{"formula": "Mn2FeTaO6", "sg": "R3", "xc": "r²SCAN+U", "highest magnetic moment on any atom [Bohr magnetons]": 4.18, "μ_0M [T]": 0.00, "energy of the lowest non-ferromagnetic order relative to the ferromagnetic state [meV per magnetic atom]": -64}
{"formula": "CoLiMn3O8", "sg": "P213", "xc": "r²SCAN+U", "highest magnetic moment on any atom [Bohr magnetons]": 2.66, "μ_0M [T]": 0.80, "energy of the lowest non-ferromagnetic order relative to the ferromagnetic state [meV per magnetic atom]": 3}
{"formula": "Au2BaNbS4", "sg": "P21", "xc": "DFT (r2SCAN)", "highest magnetic moment on any atom [Bohr magnetons]": 0.08, "μ_0M [T]": 0.01, "abs((N_↑ − N_↓)/(N_↑ + N_↓)) at E_F [%]": 40, "energy of the lowest non-ferromagnetic order relative to the ferromagnetic state [meV per magnetic atom]": 4}
{"formula": "AgCrZr2", "sg": "P4/n", "xc": "DFT (r2SCAN)", "highest magnetic moment on any atom [Bohr magnetons]": 2.59, "μ_0M [T]": 0.00, "abs((N_↑ − N_↓)/(N_↑ + N_↓)) at E_F [%]": 0.00}
{"formula": "B20 iron monosilicide", "xc": "DFT (r2SCAN)", "remark": "the magnetic order is undecided", "highest magnetic moment on any atom [Bohr magnetons]": 1.50, "μ_0M [T]": 0.00, "abs((N_↑ − N_↓)/(N_↑ + N_↓)) at E_F [%]": 0.00, "energy of the lowest non-ferromagnetic order relative to the ferromagnetic state [meV per magnetic atom]": -3, "measured": "FeSi (phase not stated): saturation moment per atom = 0.1 μB (5 K, disordered alloy, per Fe atom, magnetisation measurements)"}
{"formula": "inverse spinel triiron tetraoxide", "xc": "DFT (r2SCAN)", "highest magnetic moment on any atom [Bohr magnetons]": 3.62, "μ_0M [T]": 0.64, "abs((N_↑ − N_↓)/(N_↑ + N_↓)) at E_F [%]": 100, "energy of the lowest non-ferromagnetic order relative to the ferromagnetic state [meV per magnetic atom]": -241, "measured": "ordered moment = 3.82 μB (single crystal, for Fe, 298 K, A (tetrahedral) site, 1.2% Ti, room temperature uncertain), saturation magnetisation = 0.603 T (inverse spinel, saturation)"}
{"formula": "Ge2MnO7Sr2", "sg": "P-421m", "xc": "r²SCAN+U", "highest magnetic moment on any atom [Bohr magnetons]": 4.04, "μ_0M [T]": 0.00, "energy of the lowest non-ferromagnetic order relative to the ferromagnetic state [meV per magnetic atom]": -2, "measured": "ordered moment = 3.99 μB (for Mn, 2.5 K, neutron powder diffraction)"}
{"formula": "Te4VZr", "sg": "I4/mmm", "xc": "r²SCAN+rVV10", "remark": "the magnetic order is undecided", "highest magnetic moment on any atom [Bohr magnetons]": 2.37, "μ_0M [T]": 0.02, "abs((N_↑ − N_↓)/(N_↑ + N_↓)) at E_F [%]": 33, "energy of the lowest non-ferromagnetic order relative to the ferromagnetic state [meV per magnetic atom]": -192}
{"formula": "MnNb3Se8", "sg": "P63/mmc", "xc": "r²SCAN+rVV10", "highest magnetic moment on any atom [Bohr magnetons]": 2.97, "μ_0M [T]": 0.00, "energy of the lowest non-ferromagnetic order relative to the ferromagnetic state [meV per magnetic atom]": -16.4}
{"formula": "Ni3S2Tl2", "sg": "R-3m", "xc": "r²SCAN+rVV10", "remark": "the magnetic order is undecided", "highest magnetic moment on any atom [Bohr magnetons]": 0.14, "μ_0M [T]": 0.04, "abs((N_↑ − N_↓)/(N_↑ + N_↓)) at E_F [%]": 5, "energy of the lowest non-ferromagnetic order relative to the ferromagnetic state [meV per magnetic atom]": 1}
{"formula": "Hf2TiAl", "sg": "I4/mmm", "xc": "DFT (r2SCAN)", "remark": "the magnetic order is undecided", "highest magnetic moment on any atom [Bohr magnetons]": 0.42, "μ_0M [T]": 0.00, "abs((N_↑ − N_↓)/(N_↑ + N_↓)) at E_F [%]": 0.00, "energy of the lowest non-ferromagnetic order relative to the ferromagnetic state [meV per magnetic atom]": -2}
{"formula": "Ag6NiGe2O6", "sg": "P-31m", "xc": "DFT (r2SCAN)", "remark": "the magnetic order is undecided", "highest magnetic moment on any atom [Bohr magnetons]": 1.63, "μ_0M [T]": 0.12, "abs((N_↑ − N_↓)/(N_↑ + N_↓)) at E_F [%]": 2, "energy of the lowest non-ferromagnetic order relative to the ferromagnetic state [meV per magnetic atom]": 0.0}